Simulation summary

TiGe$_{3}$O$_{8}$ in C222, #21 by PBEsol -> α$_{V}$/3 (300 K) 4.151 10⁻⁶/K, mode-averaged Grüneisen parameter at T = 300 K 0.826, isobaric heat capacity C$_{p}$ at T = 300 K 214.8 J/(mol K), 298.15 K entropy 185.8 J/(mol K)
wurtzite BAs in P63mc by PBEsol -> α$_{V}$/3 (300 K) 3.698 10⁻⁶/K, mode-averaged Grüneisen parameter at T = 300 K 0.750, isobaric heat capacity C$_{p}$ at T = 300 K 34.36 J/(mol K), 298.15 K entropy 31.88 J/(mol K) [experimental value: BAs (F-43m): Grüneisen parameter 0.82 (295 K, from measured expansion), heat capacity 34.98 J/(mol K) (300 K, handbook value), standard entropy 31.5 J/(mol K) (298 K); BAs (zinc blende, F-43m): linear thermal expansion coefficient 3.85 10⁻⁶/K (298 K, temperature-dependent X-ray diffraction)]
RuIrGa$_{2}$ in P4/mmm, #123 by PBEsol -> α$_{V}$/3 (300 K) 10.03 10⁻⁶/K, mode-averaged Grüneisen parameter at T = 300 K 2.455, isobaric heat capacity C$_{p}$ at T = 300 K 97.52 J/(mol K), 298.15 K entropy 134.44 J/(mol K)
metallic rhodium (Rh) by PET-OMAD-S (machine-learned potential) -> α$_{V}$/3 (300 K) 8.358 10⁻⁶/K, mode-averaged Grüneisen parameter at T = 300 K 2.391, isobaric heat capacity C$_{p}$ at T = 300 K 23.82 J/(mol K), 298.15 K entropy 29.75 J/(mol K) [experimental value: linear thermal expansion coefficient 8.2 10⁻⁶/K (298 K), Grüneisen parameter 2.32 (298 K, thermal expansion), heat capacity 25.3 J/(mol K) (293 K), standard entropy 7.53 cal/(mol K) (fcc)]
rock-salt indium(III) phosphide (InP) in Fm$\bar{3}$m, #225 by LDA -> α$_{V}$/3 (300 K) 16.90 10⁻⁶/K, mode-averaged Grüneisen parameter at T = 300 K 2.237, isobaric heat capacity C$_{p}$ at T = 300 K 49.94 J/(mol K), 298.15 K entropy 73.22 J/(mol K) [experimental value: InP (F-43m): linear thermal expansion coefficient 4.55 10⁻⁶/K, Grüneisen parameter 0.6 (high-temperature value, thermal expansion), heat capacity 45.12 J/(mol K) (300 K, calorimetry), standard entropy 59.75 J/(mol K) (298 K)]
BaSrAlNbO$_{6}$ in F$\bar{4}$3m, #216 by PET-OMAD-S (machine-learned potential) -> α$_{V}$/3 (300 K) 9.084 10⁻⁶/K, mode-averaged Grüneisen parameter at T = 300 K 1.708, isobaric heat capacity C$_{p}$ at T = 300 K 200.5 J/(mol K), 298.15 K entropy 206.6 J/(mol K)
cubic perovskite BaNbO$_{3}$ by PBEsol -> α$_{V}$/3 (300 K) 6.720 10⁻⁶/K, mode-averaged Grüneisen parameter at T = 300 K 1.500, isobaric heat capacity C$_{p}$ at T = 300 K 103.05 J/(mol K), 298.15 K entropy 110.30 J/(mol K)
bcc vanadium (V) by r²SCAN -> α$_{V}$/3 (300 K) 8.145 10⁻⁶/K, mode-averaged Grüneisen parameter at T = 300 K 1.562, isobaric heat capacity C$_{p}$ at T = 300 K 24.65 J/(mol K), 298.15 K entropy 30.61 J/(mol K) [experimental value: linear thermal expansion coefficient 8.3 10⁻⁶/K (bcc, 273 to 373 K), Grüneisen parameter 1.3, heat capacity 25.4 J/(mol K) (293 K, sand cast), standard entropy 7.05 cal/(mol K) (bcc, 298 K)]
Ge3C in Imm2 by r²SCAN -> α$_{V}$/3 (300 K) 5.121 10⁻⁶/K, mode-averaged Grüneisen parameter at T = 300 K 0.803, isobaric heat capacity C$_{p}$ at T = 300 K 82.60 J/(mol K), 298.15 K entropy 95.00 J/(mol K)
SiC3O8 in C2 by r²SCAN -> α$_{V}$/3 (300 K) 6.595 10⁻⁶/K, mode-averaged Grüneisen parameter at T = 300 K 0.807, isobaric heat capacity C$_{p}$ at T = 300 K 149.2 J/(mol K), 298.15 K entropy 110.64 J/(mol K)
Cu$_{3}$Sc$_{2}$InO$_{6}$ in C2/m, #12 by r²SCAN -> α$_{V}$/3 (300 K) 2.934 10⁻⁶/K, mode-averaged Grüneisen parameter at T = 300 K 0.481, isobaric heat capacity C$_{p}$ at T = 300 K 238.0 J/(mol K), 298.15 K entropy 272.2 J/(mol K)
Fe3TiSi2 in P-3m1 by r²SCAN -> α$_{V}$/3 (300 K) 6.938 10⁻⁶/K, mode-averaged Grüneisen parameter at T = 300 K 1.690, isobaric heat capacity C$_{p}$ at T = 300 K 125.88 J/(mol K)
PbSiO$_{4}$ in C222$_{1}$, #20 by r²SCAN -> α$_{V}$/3 (300 K) 21.89 10⁻⁶/K, mode-averaged Grüneisen parameter at T = 300 K 0.491, isobaric heat capacity C$_{p}$ at T = 300 K 105.84 J/(mol K), 298.15 K entropy 127.98 J/(mol K)
Sc3CSn in Pm-3m by PET-OMAD-S (machine-learned potential) -> α$_{V}$/3 (300 K) 7.880 10⁻⁶/K, mode-averaged Grüneisen parameter at T = 300 K 1.230, isobaric heat capacity C$_{p}$ at T = 300 K 108.30 J/(mol K), 298.15 K entropy 125.70 J/(mol K)
zinc-blende gallium(III) nitride (GaN) by r²SCAN -> α$_{V}$/3 (300 K) 3.617 10⁻⁶/K, mode-averaged Grüneisen parameter at T = 300 K 0.835, isobaric heat capacity C$_{p}$ at T = 300 K 35.10 J/(mol K), 298.15 K entropy 31.90 J/(mol K) [experimental value: GaN (2H, P63mc): linear thermal expansion coefficient 5.6 10⁻⁶/K; GaN (P63mc): standard entropy 36.4 J/(mol K) (at 298 K, by low-temperature heat-capacity calorimetry); GaN (wurtzite, P63mc): heat capacity 35.3 J/(mol K) (300 K)]
CuAl in Pmma, #51 by PBEsol -> α$_{V}$/3 (300 K) 16.05 10⁻⁶/K, mode-averaged Grüneisen parameter at T = 300 K 2.094, isobaric heat capacity C$_{p}$ at T = 300 K 47.30 J/(mol K), 298.15 K entropy 58.20 J/(mol K) [experimental value: CuAl (C2/m): linear thermal expansion coefficient 11.9 10⁻⁶/K, heat capacity 48.2 J/(mol K) (298 K)]
sulvanite-type copper vanadium telluride (Cu3VTe4) by PET-OMAD-S (machine-learned potential) -> α$_{V}$/3 (300 K) 6.974 10⁻⁶/K, mode-averaged Grüneisen parameter at T = 300 K 0.402, isobaric heat capacity C$_{p}$ at T = 300 K 190.08 J/(mol K), 298.15 K entropy 312.40 J/(mol K)
barium aluminum niobate (Ba$_{2}$AlNbO$_{6}$) in Fm$\bar{3}$m, #225 by PBEsol -> α$_{V}$/3 (300 K) 8.798 10⁻⁶/K, mode-averaged Grüneisen parameter at T = 300 K 1.753, isobaric heat capacity C$_{p}$ at T = 300 K 200.9 J/(mol K), 298.15 K entropy 198.6 J/(mol K), relative permittivity ε$_{r}$ (electronic contribution, averaged over directions) 4.943, orientationally averaged refractive index in the long-wavelength limit 2.223
rock-salt BaO in Fm-3m by PET-OMAD-S (machine-learned potential) -> α$_{V}$/3 (300 K) 17.89 10⁻⁶/K, mode-averaged Grüneisen parameter at T = 300 K 2.071, isobaric heat capacity C$_{p}$ at T = 300 K 48.74 J/(mol K), 298.15 K entropy 75.12 J/(mol K) [experimental value: linear thermal expansion coefficient 17.8 10⁻⁶/K (cubic), Grüneisen parameter 1.56, heat capacity 45.31 J/(mol K) (298 K), standard entropy 72.07 J/(mol K) (298 K)]
AlHF$_{2}$ in C2/c, #15 by r²SCAN -> α$_{V}$/3 (300 K) 18.87 10⁻⁶/K, mode-averaged Grüneisen parameter at T = 300 K 0.828, isobaric heat capacity C$_{p}$ at T = 300 K 62.28 J/(mol K), 298.15 K entropy 55.00 J/(mol K)
cubic potassium hexahydridosilicate (K2SiH6) in Fm$\bar{3}$m, #225 by PBEsol (remark: doubtful) -> α$_{V}$/3 (300 K) 41.03 10⁻⁶/K, mode-averaged Grüneisen parameter at T = 300 K 1.643, isobaric heat capacity C$_{p}$ at T = 300 K 111.96 J/(mol K), 298.15 K entropy 126.27 J/(mol K)
Ni$_{3}$PdIn$_{4}$ in Im$\bar{3}$m, #229 by PET-OMAD-S (machine-learned potential) -> α$_{V}$/3 (300 K) 18.91 10⁻⁶/K, mode-averaged Grüneisen parameter at T = 300 K 2.796, isobaric heat capacity C$_{p}$ at T = 300 K 202.56 J/(mol K), 298.15 K entropy 328.32 J/(mol K)
chalcopyrite CuGaS2 in I-42d by PET-OMAD-S (machine-learned potential) -> α$_{V}$/3 (300 K) 7.685 10⁻⁶/K, mode-averaged Grüneisen parameter at T = 300 K 0.939, isobaric heat capacity C$_{p}$ at T = 300 K 90.40 J/(mol K), 298.15 K entropy 119.84 J/(mol K) [experimental value: linear thermal expansion coefficient 8 10⁻⁶/K (chalcopyrite, 295 K, X-ray diffraction), heat capacity 89.2 J/(mol K) (single crystal)]
VMo in Pm-3m by PBEsol -> α$_{V}$/3 (300 K) 6.135 10⁻⁶/K, mode-averaged Grüneisen parameter at T = 300 K 1.636, isobaric heat capacity C$_{p}$ at T = 300 K 46.76 J/(mol K), 298.15 K entropy 52.70 J/(mol K)